{"formula": "2H-MoSe2", "sg": "P63/mmc", "xc": "r²SCAN", "highest hole effective mass in any crystal direction [m₀]": 1.06, "VB1–VB2 splitting at the VBM [eV]": 0.82, "smallest vertical gap to the next band up among states near the conduction band edge [eV]": 0.00, "closest approach in energy of the top valence band to the next lower band around the VBM [eV]": 0.30, "larger of the average electron and hole effective masses [m₀]": 1.05, "lab value": "MoSe2 (P63/mmc): hole mass 0.6 m_e (monolayer, 80 K, micro-ARPES)"}